Calculated properties

We ran r2SCAN meta-GGA on AcO$_6$RhSr$_3$ (R$\bar{3}$c, #167) and found that its enthalpy of formation is -2.67 eV/atom.
When HfIr$_4$TaZn$_2$ (P4/mmm, #123) is calculated with HISS, the calculated band-gap energy is 0.00 eV.
When BeZn2 (I4/mmm) is calculated with LAK, the enthalpy of formation is 0.19 eV/atom.
We ran r2SCAN+U on FeTi2O2(PO4)2 (P21/c) (at 300 K) and found that its frequency ω at which the normalized cumulative κ$_L$ of 100 nm grains reaches 50% is 83 cm-1 and its frequency ω at which the normalized cumulative κ$_L$ of 100 nm grains reaches 90% is 337 cm-1.
We ran r2SCAN with HSE06 band edges on an antimony dopant on a tellurium site in Be$_4$SeTe$_3$ (P$\bar{4}$m2, #115) (Wyckoff position 1a (0, 0, 0)) and found that its number of unpaired electrons in the 0 charge state is 1 and its number of unpaired electrons in the -1 charge state is 0.00.
When the 193Ir nuclear gamma resonance (NGR) spectrum of As$_2$Ir$_2$K (I4/mmm, #139) is calculated with r2SCAN meta-GGA, the isomer shift at Ir nuclei with respect to a metallic Ir absorber is -0.76 mm/s.
When CaMgS$_2$ (R$\bar{3}$m, #166) is calculated with r2SCAN meta-GGA, the calculated density is 2.64 g/cm3, the formation energy with respect to competing phases is 29 meV/atom and the cohesive energy per atom is 4.46 eV/atom.
We ran r2SCAN with spin–orbit coupling on holes in TmAuSn (F-43m) (remark: The undoped crystal's own electrons and holes change the coefficient by 10 μV/K or more up to 10²⁰ per cm³ at 300 K, up to 10²⁰ at 600 K and up to 10²⁰ at 900 K, and the second set's often at heavier doping and lower temperature too. Those values, of which some even have their sign reversed, hang on the overlap, and on giving electrons and holes the same relaxation time. r2SCAN can close a real gap. In the DFT code and without spin-orbit coupling, HSE06 gives these bands a gap of 0.19 eV) and found that its maximum power factor per unit relaxation time (PF/τ) at 300 K is 3.5 ×10¹⁰ W/(m K² s), its maximum power factor per unit relaxation time (PF/τ) at 600 K is 11 ×10¹⁰ W/(m K² s) and its maximum power factor per unit relaxation time (PF/τ) at 900 K is 24 ×10¹⁰ W/(m K² s).
When MnRhPtZn (F-43m) is calculated with r2SCAN meta-GGA, the average Mn Bader charge is 0.96 e, the average Rh Bader charge is -0.50 e, the average Pt Bader charge is -0.99 e and the average Zn Bader charge is 0.53 e.
We ran GGA-PBEsol on As$_3$In$_5$P$_2$ (Cm, #8) (at p = 1.5 GPa) and found that its atomic volume is 26.4 A^3/atom.
We ran r2SCAN meta-GGA on Nd2O2S (P-3m1) and found that its effective mass of electrons in the (001) plane is 0.60 m₀ and its electron m* (∥ c) is 0.84 m₀.
We ran r2SCAN with HSE06 band edges on a selenium vacancy defect in zinc gallium selenide (ZnGa$_2$Se$_4$) (P$\bar{4}$2m, #111) (remark: further charges may be stable) and found that its ZPL (h⁺ capture at q = +1) is 1.17 eV, its Franck–Condon shift for hole capture at charge +1 is 0.93 eV, its average phonon energy for hole capture in charge state +1 is 15 meV, its lower bound on the Huang–Rhys factor S for hole capture in charge state +1 is 61.8 and its classical activation energy for non-radiative capture of a hole by the defect with charge +1 is 0.02 eV.
When AlBiCu$_2$S$_4$ (I$\bar{4}$2m, #121) is calculated with r2SCAN meta-GGA, the energy spacing of the two uppermost valence bands is 0.05 eV.
We ran r2SCAN meta-GGA on AcIMgO$_6$ (P312, #149) and found that its E_above_hull is 0.0 meV/atom, its cohesive energy per atom is 4.65 eV/atom, its calculated density is 6.17 g/cm3 and its SOC-corrected formation energy is -2.027 eV/atom.
When thiospinel manganese thiochromite is calculated with AM05, the speed of sound for longitudinal waves is 5.65 km s⁻¹, the S-wave velocity V$_S$ is 2.96 km s⁻¹ and the Debye temp. is 381 K.
When F$_3$IPdRb$_2$ (Amm2, #38) is calculated with GGA-PBEsol (remark: doubtful), the total (electronic + ionic) dielectric constant is 7.5.
When the bismuth scandate/potassium niobate heterojunction, (001) orientation, at the in-plane lattice constant of KNbO$_3$ is calculated with a dielectric-dependent hybrid with spin–orbit coupling (remark: this method failed a lab check: barrier for electrons), the conduction band offset (KNbO$_3$ relative to BiScO$_3$) is -1.225 eV.
We ran PET-OMat-S (machine-learned potential) on Co$_7$Ir (Fm$\bar{3}$m, #225) and found that its lowest optical phonon frequency at Γ (imaginary shown as negative) is 91.57 cm-1.
We ran r2SCAN meta-GGA on ClO$_4$Sr$_2$V (Pbcm, #57) and found that its vanadium electric field gradient (V$_{zz}$) is 3.67 ×10²¹ V/m², its η of the EFG at V is 0.01, its absolute value of the nuclear quadrupole coupling constant of vanadium is 4.61 MHz, its highest nuclear quadrupole resonance frequency of vanadium is 0.988 MHz, its chlorine electric field gradient (V$_{zz}$) is -3.01 ×10²¹ V/m² and its η of the EFG at Cl is 0.29.
We ran r2SCAN meta-GGA on GaPtSr (P2$_1$3, #198) and found that its atomic volume is 25.1 A^3/atom.
When Al$_2$Sb$_6$Sr$_5$ (Pbam, #55) is calculated with r2SCAN+rVV10, the average Sr Bader charge is 1.40 e, the average Al Bader charge is 1.50 e and the average Sb Bader charge is -1.67 e.
Experimentally, AsCeRh (Pnma) has a bulk modulus of 70 GPa (250 K, synchrotron powder XRD in a diamond anvil cell to 2.5 GPa). We ran PBE+D3, Reuss's bound, as under hydrostatic pressure on AsCeRh (Pnma, #62) and found that its bulk modulus is 98 GPa.
We ran r2SCAN meta-GGA on Ir$_2$YZr$_3$ (Pmc2$_1$, #26) and found that its CIELAB lightness L* is 74, its CIE 1976 a* coordinate is 1, its b* coordinate in CIELAB colour space is 4 and its CIELAB chroma C* is 4.
When BBa$_3$O$_3$P (P6$_3$/mmc, #194) (at a temperature of 300 K) is calculated with r2SCAN meta-GGA, the lattice heat conductivity is 1.7 W/m-K, the lattice thermal conductivity κ$_l$ in the absence of isotopic disorder is 1.8 W/m-K, the phonon thermal conductivity for a grain size of 100 nm is 1.2 W/m-K, the phonon thermal diffusivity D$_{ph}$ is 1.2 mm²/s, the volumetric heat capacity at constant volume is 1.47 MJ/(m³ K) and the anharmonic phonon linewidth as a percentage of phonon frequency (weighted by heat capacity) is 4.1.